formula & space group & case & method & remark & volume [Å³ per atom] & lab value \\
\hline
Pt3Rh3Mg4In2 & P4/mmm, no. 123 & (1+1) SL & r2SCAN & - & 15.7 & - \\
K2ReBr4Cl2 & C2/m, no. 12 & - & r²SCAN+rVV10 & - & 28.7 & - \\
Ag6AsPO6 & R3, no. 146 & - & r2SCAN & - & 13.9 & - \\
GaP3N6 & P21/c, no. 14 & - & r²SCAN+rVV10 & - & 10.8 & - \\
InGaS3 & Cc & - & HSE06 & - & 24.9 & - \\
Ti8Nb2CrSb5 & I422 & - & r2SCAN & - & 18.4 & - \\
ordered W0.75Mo0.25 & Fm-3m, no. 225 & - & r2SCAN & - & 15.8 & - \\
Sr2RhIr3Ge4 & P-4m2, no. 115 & - & r2SCAN & - & 18.8 & - \\
LaGaSe2 & Pmn21, no. 31 & - & HSE06 & - & 24.9 & - \\
KTlSnBr6 & P-31c, no. 163 & - & r²SCAN+rVV10 & - & 36.3 & - \\
ordered GaSb0.875P0.125 & F-43m, no. 216 & - & PET-OMAD-S+D3(BJ) (machine-learned potential) & - & 26.4 & - \\
Bi4Sb3Se & Pm, no. 6 & - & HSE06 & doubtful: it relaxed to a cell whose proportions differ from the given one's by over 8% & 31.9 & - \\
K3WO5 & P4/nmm, no. 129 & - & r²SCAN+U & - & 20.4 & - \\
CsGd2CuTe4 & C2/m, no. 12 & - & r²SCAN+rVV10 & - & 34.3 & - \\
GeSi6C & R3m, no. 160 & P = 15 GPa & HSE12s+SOC & - & 16.1 & - \\
CoNiCu & P4/nmm, no. 129 & - & MACE-MPA-0 (machine-learned potential) & - & 11.3 & - \\
TiPt & Pnma, no. 62 & - & PET-OMAD-S (machine-learned potential) & - & 15.2 & TiPt (Pm-3m): volume 16.26 Å³/atom (diffraction) \\
ScYAl2N4 & Cmmm, no. 65 & P = 6 GPa & r2SCAN & - & 10.7 & - \\
Y2IrSi & Amm2, no. 38 & -2% strain applied along the [001] axis & HISS & - & 21.8 & - \\
PbSn2ZnS4 & Cm, no. 8 & (100) biaxial strain, ε = +1.5% & r2SCAN & - & 26.0 & - \\
PdAu2Se & Cmcm, no. 63 & - & PET-OMAD-S (machine-learned potential) & - & 17.7 & - \\
Pb3SnS4 & C2/c, no. 15 & - & HSE06 & - & 26.1 & - \\
AgIn0.625Ga0.375Se2 & I-42d & random alloy & r²SCAN+rVV10 & - & 26.4 & - \\
FexAl1−xBO3 (x = 0.75) & R-3c, no. 167 & random alloy & r²SCAN+U & - & 8.7 & - \\